## AuSiP [R3m, rhombohedral]
HSE06 results
volume per atom: 20.4 Å³/atom

## GeSi4C5 [R3m]
PBEsol results
volume per atom: 11.0 Å³/atom

## Au [Fm-3m]
PBEsol results
volume per atom: 16.9 Å³/atom
observed: volume = 16.96 Å³/atom (diffraction)

## TlZrN₂ [No. 194]
r2SCAN results
volume per atom: 14.9 Å³/atom

## argutite (GeO<sub>2</sub>), under biaxial strain of +1.5% in the (001) plane
rigid-ion Morse (force field) results
volume per atom: 9.6 Å³/atom
observed: unstrained GeO2 (P42/mnm): volume = 9.22 Å³/atom (diffraction)

## CaICl [P3m1, trigonal]
rev-vdW-DF2 results
volume per atom: 33.3 Å³/atom

## Pt
SevenNet-l3i5 (machine-learned potential) results
volume per atom: 15.7 Å³/atom
observed: volume = 15.09 Å³/atom (diffraction)

## ZrCuSi [P6<sub>3</sub>/mmc, hexagonal]
PBE results
volume per atom: 15.9 Å³/atom

## Ga4C [Pm-3m]
LDA results
volume per atom: 15.2 Å³/atom

## Ba2HfO4 [I4/mmm]
HSE06 results
volume per atom: 16.7 Å³/atom

## MgZnO2 [R-3m], -0.8% uniaxial strain along [1-100]
PBEsol results
volume per atom: 9.5 Å³/atom

## CuFeS<sub>2</sub> [Cm, monoclinic]
r2SCAN results
volume per atom: 18.1 Å³/atom
observed: CuFeS2 (I-42d): volume = 18.22 Å³/atom (diffraction)

## ZnHgTe<sub>2</sub> [P-4m2, tetragonal]
PBEsol results
volume per atom: 31.2 Å³/atom

## B1 ScS, pressure: 5 GPa
TPSS results
volume per atom: 16.9 Å³/atom
observed: ScS (Fm-3m) at ambient pressure: volume = 17.23 Å³/atom (diffraction)

## rock-salt BaTe
PBEsol results
volume per atom: 41.8 Å³/atom
observed: volume = 42.62 Å³/atom (diffraction)

## SrSi<sub>2</sub> [P6/mmm, hexagonal]
MACE-MPA-0 (machine-learned potential) results
volume per atom: 23.0 Å³/atom
observed: SrSi2 (P4332): volume = 23.26 Å³/atom (diffraction)

## BaY<sub>3</sub>Zn<sub>4</sub>Se<sub>2</sub> [R-3m, rhombohedral]
r2SCAN results
volume per atom: 23.8 Å³/atom

## InS [Pccn, orthorhombic]
PBE results
volume per atom: 28.2 Å³/atom
observed: InS (Pnnm): volume = 23.29 Å³/atom (diffraction)

## Ga [Cmce, orthorhombic]
MACE-MPA-0 (machine-learned potential) results
volume per atom: 20.2 Å³/atom
observed: volume = 19.59 Å³/atom (diffraction)

## AlAs, pressure: 1 GPa
PBEsol results
volume per atom: 22.6 Å³/atom
observed: AlAs (F-43m) at ambient pressure: volume = 22.67 Å³/atom (diffraction)

## TiWCN [P4/mmm]
MACE-MPA-0 (machine-learned potential) results
volume per atom: 9.9 Å³/atom

## PbSe [R3, rhombohedral]
r²SCAN+rVV10 results
volume per atom: 36.0 Å³/atom
observed: PbSe (Fm-3m): volume = 28.45 Å³/atom (120 K, diffraction)

## Cd<sub>3</sub>UO<sub>6</sub> [P2<sub>1</sub>/c, monoclinic]
r2SCAN results
volume per atom: 13.6 Å³/atom

## 3C-SiC [F-43m], -0.5% biaxial strain in the (001) plane
PET-MAD-S 1.6 (machine-learned potential) results
volume per atom: 10.3 Å³/atom
observed: unstrained SiC (F-43m): volume = 10.35 Å³/atom (diffraction)